Computed values

Q: What does r2SCAN give for Ta4ZnB (tantalum zinc boride) in P4/mcc, no. 124?
A: The single-crystal elastic constant C11 is 334 GPa, the single-crystal elastic constant C12 is 172 GPa, the single-crystal elastic constant C13 is 134 GPa, the single-crystal elastic constant C33 is 387 GPa, the single-crystal elastic constant C44 is 154 GPa and the single-crystal elastic constant C66 is 154 GPa.

Task: estimate the HSE06 result for the (100) face of BaMg2F6 (barium magnesium fluoride) in P4/mmm, no. 123 (top layer Mg2F4, then BaF2, from the bulk band edges).
Answer: surface IP 9.5 eV

Task: estimate the r²SCAN+rVV10 result for La6P2SeS3 in C2/m.
Answer: single-crystal elastic constant C44 81.8 GPa, single-crystal elastic constant C55 36.9 GPa, single-crystal elastic constant C66 32.0 GPa, single-crystal elastic constant C15 23.5 GPa, single-crystal elastic constant C25 -11.8 GPa and single-crystal elastic constant C35 -9.7 GPa

Q: What does HSE06 give for Ba2FeO4 in I4/mmm?
A: The calculated band gap in one spin channel is 2.30 eV.

Task: estimate the r²SCAN+rVV10 result for CoFeS2 in Aem2.
Answer: bulk modulus B_0 35 GPa

Task: estimate the BEEF-vdW result for Mg6Cd15Sb2Te19 in P1 (far pair) (remark: doubtful: it includes the strain energy of another functional's geometry).
Answer: E(pair) − E(isolated defects) 0.479 eV

Task: estimate the r²SCAN+rVV10 result for Cs2BeBr4 in P21/m.
Answer: principal component of the electric field gradient at the beryllium site 0.12 ×10²¹ V/m², (V_xx − V_yy)/V_zz at the Be site 0.28, absolute value of the nuclear quadrupole coupling constant of beryllium 0.154 MHz and highest nuclear quadrupole resonance frequency of beryllium 0.078 MHz

Task: estimate the r²SCAN+rVV10 result for TaTlOBr2Cl2 in C2, no. 5.
Answer: formation energy per atom -1.7 eV/atom

Task: estimate the r²SCAN+U result for Ba2Cu2NiF12 (barium copper nickel fluoride) in P-1, no. 2.
Answer: opposite-spin valence band edge below the VBM 0.28 eV and onset of opposite-spin states above the bottom of the conduction band 4.33 eV

Task: estimate the LDA result for Zn2SiGeSe6 in R3, no. 146.
Answer: calculated lowest direct band-gap energy E_dir 0.362 eV

Q: What does r2SCAN give for intermetallic MgIn4Sn in C2/c, no. 15?
A: The total DOS at the Fermi energy calculated with SOC is 0.42 per eV per atom.

Task: estimate the r²SCAN+rVV10 shifted to the HSE06 gap result for AlSe in R-3m.
Answer: zero-frequency electronic refractive index 2.48, ε_∞ 6.13, 589 nm refractive index 2.64, double refraction at long wavelengths 0.093, refractive-index anisotropy at 589 nm 0.090 and direct absorption onset at α = 1 μm⁻¹ 3.00 eV

Task: estimate the HSE06+BSE result for Sc2O3 (scandium oxide) in C2/m, no. 12 (applied [001]–[010] shear of +3.6%).
Answer: electron–hole binding energy of the lowest direct excitonic state 0.578 eV, lowest bright exciton energy 5.126 eV and n_BSE(589 nm) 2.136
As measured, unstrained Sc2O3 (Ia-3) has a refractive index of 1.9943 (single crystal, at 589.3 nm, small-prism refractometry).

Task: estimate the PBEsol result for ZnV4C2Sb in P-6m2, no. 187.
Answer: lowest zone-centre optic mode frequency (negative when imaginary) 84.92 cm⁻¹, ab-plane electron-phonon resistivity at 300 K 83.69 μΩ cm, c-axis electron-phonon resistivity at 300 K 102.4 μΩ cm, electron-phonon interaction constant lambda 0.731 and electron mean free path at 300 K 1.773 nm

Q: What does r²SCAN+rVV10 give for LaYTe2 in R-3m (remark: metallic, and in good metals electrons carry most of the heat)?
A: The bulk-to-shear modulus ratio is 2.62, the speed of sound (longitudinal) is 3.89 km/s, the transverse speed of sound is 1.96 km/s, the v_m is 2.20 km/s, the θ_Debye is 208 K and the amorphous limit of the lattice thermal conductivity is 0.44 W/(m K).

Q: What does r2SCAN give for SrPtIn5 in P4/mmm?
A: The optical absorption per unit volume of a small spherical particle in water between 400 and 700 nm is 15 μm²/μm³ and the optical absorption per unit volume of a small spherical particle in water between 700 and 1350 nm is 3.5 μm²/μm³.

Q: What does r²SCAN+rVV10 give for the (0001) surface of RbTbS2 in R-3m (ending in half a plane of Rb over S)?
A: The surface energy is 0.7 J/m².

Task: estimate the r²SCAN+U result for Ni2CrTi3P6O24 in R3, no. 146 (absolute temperature 600 K).
Answer: κ_lat (a axis) 2.3 W/(m K), lattice thermal conductivity along the b axis 2.3 W/(m K) and c-axis lattice thermal conductivity 2.1 W/(m K)

Task: estimate the r2SCAN result for intermetallic V2CrIr5 in Pbam, no. 55.
Answer: V/N 14 Å3/atom

Task: estimate the r2SCAN result for BaAgAuS2 in Cmme.
Answer: wavenumber ν̃ of the most intense IR line 109 cm⁻¹, integrated molar absorption coefficient of the strongest IR band 329 km/mol, combined IR intensity of all vibrational modes 1323 km/mol and wavenumber of the highest-lying longitudinal polar phonon 346 cm⁻¹

Q: What does r²SCAN+rVV10 give for SiS in Cmcm?
A: The formation energy per atom is -0.5 eV/atom.

Task: estimate the PET-OMat-S (machine-learned potential) result for SrRu2GaAs (strontium ruthenium gallium arsenide) in I4mm, no. 107.
Answer: ω_max(Γ) of the simulation cell 271.7 cm⁻¹

Task: estimate the r²SCAN+U result for the (110) face of Y2MgMnO6 (yttrium magnesium manganese oxide) in C2/m, no. 12 (top layer half a plane of Mg, then O).
Answer: out-of-plane displacement of outer magnesium atoms (positive away from the slab centre) -0.32 Å

Q: What does HSE06 give for SrCuSF in P4/nmm (-3.6% uniaxial strain along [001])?
A: The lattice parameter a is 4.003 Å, the lattice constant c is 8.376 Å, the ρ is 5.004 g/cm³, the ⟨d_NN⟩ is 2.437 Å, the shortest Cu–X distance (X in the first shell) is 2.419 Å and the distance from Cu to its farthest first-shell neighbor is 2.419 Å.
Experiment gives unstrained SrCuSF (P4/nmm) a = 3.957, c = 8.66 Å (diffraction).